Compound, Symmetry, Case, measured, Functional, Remark, Result
a-AsS (atomic ratio As:S = 40:60), -, -, -, HSE06, a learned potential made the glass, calculated band gap excluding tail states 2.65 eV
Sr₂PdSn₂, "C2/m, monoclinic", -, -, r2SCAN, -, bulk modulus 48 GPa
Zr₄In₅Al₂, "P2/m, monoclinic", -, -, r2SCAN, -, cell volume per atom 21.2 Å3/atom
LiTl₂CrF₆, "Fm3̄m, cubic", -, -, r2SCAN, the magnetic order is undecided, magnetic moment per atom 0.30 μ_B/atom
Pb₂UTeO₈, "P2₁/c, monoclinic", -, -, r²SCAN shifted to the HSE06 gap, -, "n at 589 nm along the indicatrix axis 8° from the crystallographic c axis 2.13; index of refraction along b at a wavelength of 589 nm 2.15; refractive index (589 nm, nearly ⊥ bc plane) 2.23"
AgCrTiS₄, "P2, monoclinic", -, -, r2SCAN, -, Bader partial charge averaged over Ag sites 0.55 e; Bader partial charge averaged over Cr sites 1.39 e; Bader partial charge averaged over Ti sites 1.87 e; Bader partial charge averaged over S sites -0.95 e
RuPt₂NiAl₄, "Cmmm, orthorhombic", -2% equibiaxial strain in (010), -, r2SCAN, -, largest Ru–ligand distance in the first coordination shell 3.081 angstrom; out-of-plane strain ε⊥ for the (010) orientation 2.623 %
Bi₇Sb₃, "R3m, rhombohedral", -, -, r²SCAN+rVV10, -, mean Bader basin volume V_Bader of Bi 34.3 Å³; mean Bader basin volume V_Bader of Sb 33.9 Å³
K₂CaPbI₆, "Fm3̄m, cubic", -, -, MS-B86bl, -, effective mass of electrons 0.37 m₀
UGeO4, I41/a, -, volume 12.09 Å³/atom (diffraction), r²SCAN+U, -, cell volume per atom 12.2 Å3/atom
RuAsTe, "P2₁/c, monoclinic", -, -, r2SCAN, -, Ru–As nearest-neighbor distance 2.43 angstrom; Ru–Te nearest-neighbor distance 2.67 angstrom
In2VF6, P21/c, -, -, r²SCAN+U, -, V–F nearest-neighbor distance 1.91 angstrom; In–F nearest-neighbor distance 2.24 angstrom
ordered Hg₀.₅Zn₀.₅Te, "Pmn2₁, orthorhombic", -, -, r²SCAN+SOC, -, "bandgap (r2SCAN, SOC included) 0.31 eV"
BaTiTeO₆, "P3̄1c, trigonal", -, -, HSE06, -, electronic dielectric constant 3.50; refractive index n 1.87; birefringence 0.222; normal-incidence reflectivity from ε∞ 0.092; optical polarizability 14.8 Å³ per formula unit
HfZrSi, "Fmmm, orthorhombic", -, -, r2SCAN, -, real part of the dielectric function at 633 nm 4.0; imaginary relative permittivity (2nk) at 633 nm 19
Rb5KH6, C2/m, -, -, r²SCAN+rVV10, -, effective mass of electrons 0.50 m₀
NiCo₂HfO₆, "R3, rhombohedral", -, -, r2SCAN, -, largest atomic spin magnetic moment 2.766 μB
BaMg₂Ag₂Ga₂, "R3̄m, rhombohedral", -, -, PET-OMat-S (machine-learned potential), without LO-TO splitting, maximum zone-center phonon frequency (no LO-TO splitting) 257 cm^-1
film of F4̄3m NdPdBi(110) on P3₂21 SiO₂(011̄1), -, -, -, r²SCAN+rVV10, -, work per unit area to separate the interface into two free surfaces 1.24 J/m^2; shortest distance across the interface 2.22 angstrom; dipole potential step across the interface -0.869 eV
LiSrIBr2, P21/m, -, -, r²SCAN+SOC, -, valence-band spin-splitting energy 0.00 meV; spin-splitting parameter α of the valence band 0.00 eV Å; conduction band spin-splitting energy 0.00 meV; spin-splitting strength α in the conduction band 0.00 eV Å
TiTa(PO₄)₃, "R3c, rhombohedral", temperature: 300 K, -, r2SCAN, -, ρc_v 1.91 MJ/(m³ K)
Li3CoO4, Cmmm, -, -, r2SCAN, not the ground state, cell volume per atom 7.9 Å3/atom
Ba3Mn2TiO9, P63/mmc, -, -, r²SCAN+U, -, G-modulus 93.1 GPa; elastic modulus (E) 231 GPa; Poisson's coefficient ν 0.24; density 6.22 g cm⁻³; bulk modulus 149 GPa; universal anisotropic index 0.10
Cs₂MnCdBr₆, "P6̄m2, hexagonal", superlattice period 2 + 2, -, DD-r²SCANH, not the ground state, largest atomic spin magnetic moment 4.709 μB